[PBEsol+DMFT] VSnS2Se2 [P-3m1], on the lattice of NbSnS2Se2: largest lasting moment of a d shell in the paramagnet = 1.007 μB, largest instantaneous moment of a d shell = 2.004 μB, mass enhancement of the quasiparticles = 1.994
[r2SCAN] a-HfO2 with a crystalline Zr3Hf metal gate, with 4.5 O/nm² at the interface (remark: a learned potential made the glass): work function of the parted electrode = 3.957 eV, unrelaxed work of separation = 3.641 J/m²
[r2SCAN] Cs2NiO2 [I4/mmm]: density = 4.51 g/cm³, energy above competing phases = -51 meV/atom, cohesive energy = 3.64 eV/atom
[r2SCAN] TiTaMn2Rh2Al2 [P-4m2]: formation energy = -0.58 eV/atom
[r2SCAN] Zr3Co3Zn [Cmcm]: net magnetic moment = 0.00 μB/atom
[r2SCAN] Ag2(NO3)Br [Pnma]: energy above hull = 0.0 meV/atom, cohesive energy = 3.26 eV/atom, density = 5.34 g/cm³; vs measured: density 5.2 g/cm³ (single crystal)
[r2SCAN] L10 MnGa [P4/mmm]: volume = 14.1 Å³/atom
[G₀W₀@r2SCAN, with spin-orbit coupling where it matters, averaged at 300 K, over all directions] Ra2HfO4 [Pbam]: mean hole mass by G0W0 = 1.61 mₑ
[r2SCAN with HSE06 band edges] SiC [P3m1], Vac_C defect, site 1c at 2/3 1/3 0.95: transition level above valence band (+2/+1) = 1.62 eV, transition level below conduction band (+2/+1) = 1.01 eV, transition level above valence band (+1/0) = 1.88 eV, transition level below conduction band (+1/0) = 0.75 eV
[HSE06] AlVAsO6 [P42nm]: computed least direct gap = 3.43 eV
[r2SCAN+rVV10 shifted to the HSE06 gap] Ba2AuBi [Fm-3m]: refractive index at long wavelengths = 4.17, electronic permittivity = 17.4, refractive index at 589 nm = 3.87, onset of direct absorption at 1 per μm = 1.15 eV, computed onset above band gap = 0.41 eV, onset of direct absorption at 10 per μm = 1.18 eV
[HSE06] Li2S2 [P42/mnm]: computed band gap = 2.84 eV
[r2SCAN+rVV10] C15H12Br2N2O3 [Cc]: electron mass (along b) = 1.0 m_e, electron mass (at 2° from a) = 2.1 m_e
[r2SCAN] MnPd5In2 [Fmmm]: log moment slope with log volume = 0.22, hydrostatic bulk modulus = 144 GPa
[MACE-MPA-0 (machine-learned potential)] LiInTe2 [P-3m1]: lowest optical phonon at the zone centre (negative if imaginary) = 71.18 cm⁻¹
[r2SCAN] rutile SnO2, -3% biaxial strain in the (100) plane: volume = 11.8 Å³/atom; vs measured: unstrained SnO2 (P42/mnm): volume 11.92 Å³/atom (diffraction)
[PBEsol] SnGe2SiS8 [P-4]: median energy of the optical transitions = 5.339 eV
[r2SCAN+U] BaWF5 [C2/c]: electron mass (along c) = 0.45 m_e, electron mass (along b) = 0.65 m_e, electron mass (normal to the bc plane) = 0.85 m_e
[r2SCAN+rVV10] CsP [P2_12_12_1]: mean Bader basin volume (Cs) = 37.7 Å³, mean Bader basin volume (P) = 30.4 Å³
[r2SCAN with spin–orbit coupling] CdZn2O3 [Cc]: valence spin splitting = 1 meV, valence spin splitting coefficient α = 0.09 eV Å, conduction spin splitting = 0.00 meV
[r2SCAN] ThCu4Au [F-43m], (111) surface: surface energy = 1.57 J/m2
[HISS] Ba2MnP2O8 [C2/m], +1.6% biaxial strain in the (001) plane: computed band gap = 4.61 eV
[HSE06] tetragonal scheelite BiVO4 [I4_1/a], +0.8% biaxial strain in the (001) plane: computed smallest direct gap = 3.503 eV, hole mass (harmonic mean over directions) = 1.079 m_e, energy relative to the unstrained cell = 1.161 meV/atom, mean in-plane stress, positive in tension = 1.813 GPa
[r2SCAN] Ba4Hf3O10 [I4/mmm]: mean phonon frequency (Ba) = 103 cm-1, mean phonon frequency (Hf) = 167 cm-1, mean phonon frequency (O) = 367 cm-1
[r2SCAN+rVV10 with HSE06 band edges] InSiSe3 [P-31m], Cl_Se defect, in the growth that favours it most (remark: further charges may be stable): formation energy with Fermi level in mid gap = 0.23 eV
[r2SCAN] Nb2WB2 [P4/mbm]: mean interband ε2 from 800 to 2500 nm = 43
[r2SCAN] ReRh [Pbcm]: formation energy = -0.16 eV/atom
[r2SCAN] Y4CuIn [P21/m]: mean Bader basin volume (Y) = 20.8 Å³, mean Bader basin volume (Cu) = 34.6 Å³, mean Bader basin volume (In) = 44.3 Å³
[PBEsol] MgZnCdSe3 [P21]: static dielectric constant = 9.2
[r2SCAN] CuAlS2 [P-4m2]: net magnetic moment = 0.00 μB/atom
[HSE06] LaPdSi [I4_1md], Gd_La defect, 25% Gd: density of states within about 0.4 eV of the Fermi level = 0.482 states/eV per atom, spin polarisation near the Fermi level = 2.36 %, net spin moment of the cell = 7.205 μB, largest spin moment on one atom = 7.138 μB
[r2SCAN] Ba2NdNbO6 [Fm-3m]: mean electron effective mass = 0.70 m_e